According to r2SCAN meta-GGA, orthorhombic calcium silicon nitride (space group #33) has a volume per atom of 12 Å3/atom. As measured, CaSiN2 (Pbca) has a volume of 12.11 Å³/atom (150 K, diffraction).
According to HSE06 with spin-orbit coupling, cubic TlCa₂K (space group #225) has a valence-band-edge valley splitting calculated with HSE06 of 0.000 meV and a HSE06 lowest direct band gap minus fundamental band gap, both including spin–orbit coupling of 0.28 eV.
According to r2SCAN meta-GGA, monoclinic NaI₂O₄F₃ (space group #12) has a magnetization M of 0.0 μB/atom.
At the r2SCAN meta-GGA level, Ba2AsCl (space group Pnma) shows a D_calc of 4.38 g/cm³, an energy above the convex hull of competing phases of 16 meV/atom and a crystal binding energy relative to isolated atoms of 4.05 eV atom⁻¹.
According to DFT (PBE), tetragonal Hf₃SrO₆ (space group #123) has a theoretical electronic band gap of 0.0 eV.
According to rSCAN, LiInO2 (space group I41/amd) (at 20 GPa) has a theoretical electronic band gap of 3.1 eV. In the lab, LiInO2 (I41/amd) shows an optical gap of 4.0 eV (from a Tauc plot, at an unstated temperature, by diffuse reflectance, on a powder).
At the HSE06 hybrid DFT level, hexagonal tungstic oxide (space group #183) shows a theoretical minimum vertical gap between the valence and conduction bands of 4.19 eV. In experiments on WO3 (P21/c), the smallest direct gap is 3.5 eV (direct optical gap, photoelectrochemical).
According to r2SCAN meta-GGA, tetragonal MoGeSi (space group #129) has a bulk modulus B of 194 GPa.